Y4NiIn [F-43m]; r2SCAN meta-GGA; R(450 nm): 55 %; R(550 nm): 56 %; R(633 nm): 51 %; R(650 nm): 50 %
trigonal Ag2InGaO4 [#149]; mBJ; conduction-band effective mass: 0.40 mₑ
tetragonal Cs3RuOF5 [#107]; r2SCAN shifted to the HSE06 gap; threshold energy for direct absorption of 1 per micrometer: 3.77 eV; calculated absorption onset relative to the band gap: 0.50 eV; threshold energy for direct absorption of 10 per micrometer: 5.77 eV; absorption coefficient at 589 nm from direct transitions: 0.00 per μm; ideal solar cell efficiency for a 0.5 μm thick absorber with direct absorption only: 0.3 %
orthorhombic Na2PtSe2 [#36], Br substituting for Se (Br_{Se}), Wyckoff position 4a at (0, 0.22, 0.5), chemical potentials most favourable to the defect; r2SCAN with HSE06 band edges; formation energy (charge +1, Fermi level at VBM): 0.90 eV; formation energy (charge 0, Fermi level at VBM): 1.92 eV; formation energy (charge -1, Fermi level at VBM): 3.67 eV
orthorhombic LaIn2S4 [#63]; HSE06 hybrid DFT; calculated band gap including spin-orbit coupling: 0.00 eV
A15 V3Ge [Pm-3n], +1.2% shear strain between [001] and [110]; r2SCAN meta-GGA; average nearest-neighbor distance ⟨d_NN⟩: 2.438 angstrom; shortest V nearest-neighbour distance: 2.368 angstrom; longest V bond length in the first coordination shell: 2.935 angstrom
trigonal YMgCu2Ga2 [#164]; r2SCAN meta-GGA; interband contribution to ε_2 at 0.5 eV: 46; interband contribution to ε_2 at 0.75 eV: 41; interband contribution to ε_2 at 1 eV: 29; interband contribution to ε_2 at 1.25 eV: 26; interband contribution to ε_2 at 1.5 eV: 18; interband contribution to ε_2 at 2 eV: 9.1
La3RuGa3Ge2 [P-62m]; r2SCAN meta-GGA; bare intraband plasma frequency ħω_p: 2.50 eV; lowest principal unscreened plasma frequency: 2.30 eV; energy of the lowest-lying plasmon: 13.89 eV; solar-weighted absorptance of an optically thick sample: 48 %; visible light transmission (VLT) through a 10 nm film: 16 %; width of the energy range where the principal components of Re ε differ in sign: 0.00 eV
SrFeRhAs2 [F222], I-4m2 order; PBEsol+DMFT; calculated E_gap: 0.00 eV
rock-salt boron phosphide; vdW-DF3-opt2; volume per atom: 10.2 A^3/atom [measured: BP (F-43m): volume = 11.68 Å³/atom (diffraction)]
rhombohedral RbNdS2(10-14) deposited on tetragonal BaTiO3(210); r2SCAN+rVV10; work per unit area to separate the interface into two free surfaces: 1.26 J/m²; smallest cross-interface atomic separation: 2.41 angstrom; interface dipole potential step ΔV: -0.237 eV
monoclinic YIn3Cl6 [#14]; r2SCAN+rVV10; calculated min. direct gap: 3.09 eV